Calculated properties

Q: What does r2SCAN give for La2NiGe2 in C2/m?
A: The bulk modulus is 68 GPa.

Q: What does a learned potential give for amorphous Si75Sc25 oxide?
A: The density is 2.472 g/cm³, the number density is 68.698 atoms/nm³ and the mean coordination of the cations is 4.340.

Task: estimate the r2SCAN result for ScRuZn in Imma.
Answer: colour CIELAB (L*) 81, colour CIELAB (a*) 1, colour CIELAB (b*) 3 and colour CIELAB (C*) 3

Task: estimate the r2SCAN result for TiMnNi2Pt2Al2 in P-4m2.
Answer: field gradient Vzz (Ti) -1.26 ×10²¹ V/m², field gradient's asymmetry (Ti) 0.00, quadrupole coupling size (Ti) 7.52 MHz, highest NQR line (Ti) 1.61 MHz and field gradient Vzz (Ni) 3.25 ×10²¹ V/m²

Task: estimate the r2SCAN result for NiRhPdAl in F-43m.
Answer: mean Bader charge (Ni) 0.20 e, mean Bader charge (Rh) -1.16 e, mean Bader charge (Pd) -0.99 e and mean Bader charge (Al) 1.95 e

Task: estimate the HSE06 result for Tm on Te's site in Zn2MoO4(TeO3) in P21 (remark: 4f levels left out).
Answer: transition level above valence band (+3/+2) 0.83 eV, transition level below conduction band (+3/+2) 3.97 eV, transition level above valence band (+2/+1) 1.45 eV, transition level below conduction band (+2/+1) 3.35 eV, transition level above valence band (+1/-1) 2.19 eV and transition level below conduction band (+1/-1) 2.61 eV

Q: What does r2SCAN give for Na2V3SeS6 in Amm2?
A: The calculated least direct gap is 0.42 eV.

Q: What does r2SCAN give for Gd3ONSe2 in C2/m (remark: without LO-TO splitting)?
A: The top optical phonon is 586 cm-1.

Task: estimate the G0W0 with spin-orbit coupling result for Rb2HgSe2 in Pbam.
Answer: calculated band gap 3.55 eV

Task: estimate the r2SCAN with HSE06 band edges result for an O vacancy in rutile HfO2 in P42/mnm (remark: further charges may be stable).
Answer: zero phonon line (hole capture at charge +1) 3.21 eV, relaxation energy (hole capture at charge +1) 1.08 eV, mean phonon energy (hole capture at charge +1) 51 meV, lower bound on the Huang Rhys factor (hole capture at charge +1) 21.2, classical barrier to nonradiative capture (hole capture at charge +1) 1.05 eV and emission peak if radiative (hole capture at charge +1) 2.13 eV

Q: What does r2SCAN+rVV10 give for Pm-3m Ba3SnO(111) on P-6m2 WC(11-20), fit 2?
A: The work of separation is 2.22 J/m², the shortest distance across is 2.32 Å and the contact potential is -2.21 eV.

Q: What does r2SCAN+rVV10 give for Nb3SBr7 in P3m1 (absolute temperature 600 K)?
A: The cubic forces at classical thermal displacements percent of harmonic is 21, the four phonon percent of heat carrying phonons scattering is 8 and the tunnelling percent of conductivity is 6.

Task: estimate the r2SCAN+U result for NaUCl5 in C2/c.
Answer: sizes of spin moments (with spin-orbit coupling, U) 1.73 μB

Q: What does HSE06+D3 give for a sheet of ScSb5Se3Te6 in Cm (N = 2 layers)?
A: The cleavage energy is 0.28 J/m2.

Task: estimate the r2SCAN+U result for Ba5SrFe4O12 in Cmmm.
Answer: energy of formation -2.48 eV/atom

Q: What does HSE06 give for KNb3O8 in P21/m?
A: The volume is 15.5 Å³/atom.
As measured, KNb3O8 (Cmcm) has a volume of 14.91 Å³/atom (diffraction).

Task: estimate the r2SCAN result for CaAg2P4O12 in P4/nbm (at 300 K).
Answer: frequency below which heat is carried (50%) 80 cm-1 and frequency below which heat is carried (90%) 491 cm-1

Task: estimate the r2SCAN+U result for an Y3WO7(110) slab in C2221 (half a layer of O termination above 2 O and Y and, on the other side, half a layer of O termination above 3 O).
Answer: mean surface energy 1.15 J/m², filled surface states above valence top 0.15 eV and mean tensile surface stress averaged over directions 1.6 N/m

Task: estimate the r2SCAN+rVV10 result for SrLaO2At in P21/m.
Answer: electrons per atom (filled shells, At 6p) 5.5 and band centre from the valence band top (filled shells, At 6p) -1.32 eV

Q: What does rVV10 give for GaGe2SbSe5 in P3m1 (in the ScGe2SbSe5 lattice)?
A: The density of states within about 0.2 eV of the Fermi level is 0.339 states/eV per atom.

Task: estimate the r2SCAN+rVV10 result for WTe4Cl in P-1.
Answer: electrons per atom (filled shells, W 5d) 5.1, band centre from the valence band top (filled shells, W 5d) -2.60 eV, electrons per atom (filled shells, Te 5s) 1.9, band centre from the valence band top (filled shells, Te 5s) -11.25 eV, electrons per atom (filled shells, Te 5p) 3.9 and band centre from the valence band top (filled shells, Te 5p) -3.18 eV

Task: estimate the r2SCAN+D3(BJ) result for Sr2HfTe4 in Pbam.
Answer: hole mass (harmonic mean over directions) 0.395 m_e

Task: estimate the r2SCANh result for K2CdSnTeSeS2 in P1 (remark: without LO-TO splitting).
Answer: top optical phonon 347 cm-1

Task: estimate the r2SCAN+rVV10 result for Hg2GaCl in P21/m.
Answer: field gradient Vzz (Ga) -5.43 ×10²¹ V/m², field gradient's asymmetry (Ga) 0.07, quadrupole coupling size (Ga) 22.4 MHz, highest NQR line (Ga) 11.2 MHz, field gradient Vzz (Cl) 1.68 ×10²¹ V/m² and field gradient's asymmetry (Cl) 0.03